r2SCAN+rVV10 predicts that MgHg2S3 (Cmc21) has a calculated least direct gap of 1.13 eV and a calculated band gap with spin-orbit coupling of 1.10 eV. r2SCAN+rVV10 predicts that monoclinic Pa2TlK3Se6 (No. 12) has a calculated least direct gap of 0.72 eV and a calculated band gap with spin-orbit coupling of 0.55 eV. HSE06 gives tetragonal CrLaO4 (No. 141) a calculated least direct gap of 2.24 eV. r²SCAN gives SrMg3SnN4 (Cm) a calculated least direct gap of 1.42 eV. HSE06 predicts that monoclinic Ti2LaCaO6 (No. 3) has a calculated least direct gap of 1.12 eV. HSE06 gives monoclinic PdBa6S5 (No. 12) a calculated least direct gap of 2.22 eV and a calculated band gap with spin-orbit coupling of 2.11 eV. HSE06 gives rhombohedral CaNi2P2O8 (No. 148) a calculated least direct gap of 5.62 eV. HSE06 predicts that rhombohedral PuBa2Li2O6 (No. 166) has a calculated least direct gap of 2.70 eV. HSE06 gives monoclinic AlSO5H (No. 15) a calculated least direct gap of 8.24 eV and a calculated band gap with spin-orbit coupling of 8.11 eV. HSE06 gives monoclinic Cr3O8 (No. 12) a calculated least direct gap of 2.06 eV. r²SCAN gives monoclinic AlBaH4I (No. 12) a calculated least direct gap of 3.66 eV and a calculated band gap with spin-orbit coupling of 3.41 eV. GW (G0W0@r2SCAN) predicts that rhombohedral RbBrF6 (No. 166) has a calculated least direct gap of 7.51 eV, a quasiparticle weight at valence top of 0.79, a quasiparticle weight at conduction bottom of 0.82, a calculated band gap with spin-orbit coupling of 7.26 eV and a calculated least direct gap with spin-orbit coupling of 7.28 eV. HSE06 predicts that monoclinic ordered HgAs0.5P1.5 (No. 4) has a calculated least direct gap of 1.59 eV. HSE06 gives Nb2Te9 (P-1) a calculated least direct gap of 1.02 eV, a calculated band gap with spin-orbit coupling of 0.91 eV and a calculated least direct gap with spin-orbit coupling of 1.00 eV. HSE06 predicts that cubic CaTiO3 (Pm-3m) has a calculated least direct gap of 3.91 eV. In the lab, CaTiO3 (orthorhombic perovskite, Pnma) shows a smallest direct gap of 3.5 eV (Gamma-Gamma, approximate). HSE06 gives orthorhombic CrOCl (No. 59) a calculated least direct gap of 3.50 eV. Measurements on it find a band gap of 2.8 eV. HSE06 gives triclinic C18H9F4NO2 (No. 2) a calculated least direct gap of 2.68 eV and a calculated band gap with spin-orbit coupling of 2.65 eV. HSE06 gives monoclinic RhICl2 (No. 12) a calculated least direct gap of 2.32 eV, a calculated band gap with spin-orbit coupling of 2.09 eV and a calculated least direct gap with spin-orbit coupling of 2.28 eV. revPBE+D3 gives scheelite-type MoCaO4 (No. 88) a calculated least direct gap of 3.40 eV. When it is measured, the band gap is 3.87 eV (powder, optical band gap). HSE06 predicts that cubic CeBa6O8 (No. 225) has a calculated least direct gap of 4.22 eV and a calculated band gap with spin-orbit coupling of 4.06 eV. HSE06 predicts that orthorhombic BeFeSi (No. 43) has a calculated least direct gap of 1.64 eV. HSE06 predicts that rhombohedral NpTl8S6 (No. 148) has a calculated least direct gap of 1.80 eV. MS2 gives defect chalcopyrite Ga2HgSe4 a calculated least direct gap of 1.29 eV. In the lab, it shows a smallest direct gap of 1.95 eV (thiogallate, 300 K, optical). HSE06 predicts that triclinic TiRb2Se3 (No. 2) has a calculated least direct gap of 2.13 eV and a calculated band gap with spin-orbit coupling of 2.10 eV.